Formula  Space group  Case  Functional  Remark  Average linear CTE at 300 K [×10⁻⁶ K⁻¹]  Heat-capacity-weighted average of the mode Grüneisen parameters at 300 K  Cp(300 K) [J/(mol K)]  Entropy at 298.15 K [J/(mol K)]  experiment
rock-salt KBr  Fm-3m, No. 225  -  DFT-PBE  -  43.70  1.636  52.32  99.34  linear thermal expansion coefficient = 41.8 10⁻⁶/K (298 K), Grüneisen parameter = 1.46 (NaCl structure, 298 K, thermal expansion data), heat capacity = 52.31 J/(mol K) (B1, 298.15 K), standard entropy = 22.93 cal/(mol K) (NaCl type, 298 K)
antifluorite Mg2Ge  Fm-3m  -  PET-OMAD-S (machine-learned potential)  -  20.50  1.669  71.79  91.77  linear thermal expansion coefficient = 15 10⁻⁶/K (300 K), Grüneisen parameter = 1.46 (polycrystal, 295 K, macroscopic value from thermal expansion and calorimetry), heat capacity = 16.62 cal/(mol K) (298 K), standard entropy = 20.67 cal/(mol K) (298 K)
NaH  Fm-3m  at 6 GPa  PET-OMAD-S (machine-learned potential)  -  24.75  1.389  31.98  32.42  NaH (Fm-3m) at ambient pressure: linear thermal expansion coefficient = 64 10⁻⁶/K (295 K, quoted from Handbook of Physical Quantities), heat capacity = 36.4 J/(mol K) (298.15 K, evaluated compilation), standard entropy = 40 J/(mol K) (298.15 K, evaluated compilation)
ordered CdTe0.25S0.75  Cm, No. 8  -  DFT-PBEsol  -  3.245  0.361  47.12  79.46  -
rock-salt TiC  Fm-3m  -  DFT-PBEsol  -  5.567  1.566  34.16  23.82  linear thermal expansion coefficient = 7.74 10⁻⁶/K (NaCl type, ceramic, 293 to 1273 K), heat capacity = 33.58 J/(mol K) (298.15 K), standard entropy = 24.2 J/(mol K) (298.15 K)
rock-salt NbC  Fm-3m, No. 225  -  PET-OMAD-S (machine-learned potential)  -  8.655  2.417  38.50  40.62  linear thermal expansion coefficient = 6.5 10⁻⁶/K (face-centred cubic, 293 to 1273 K), heat capacity = 36.9 J/(mol K) (300 K), standard entropy = 35.1 J/(mol K) (298 K)
defect chalcopyrite Ga2CdTe4  -  -  DFT-PBEsol  -  8.465  0.606  169.61  307.93  -
Rh3AlBe2  P-3m1, No. 164  -  PET-OMAD-S (machine-learned potential)  -  9.571  1.831  130.02  140.04  -
CsCl-type AgSc  -  -  DFT-PBEsol  -  13.28  1.746  50.36  83.94  -
L10 AgPd  P4/mmm  -  DFT-PBEsol  -  12.71  2.299  49.96  74.98  -
RhCu  P4/mmm, No. 123  -  PET-OMAD-S (machine-learned potential)  -  15.22  3.168  49.14  65.42  -
rock-salt CsH  -  -  DFT-PBEsol  doubtful  35.15  0.989  41.32  72.16  heat capacity = 40.6 J/(mol K) (298 K)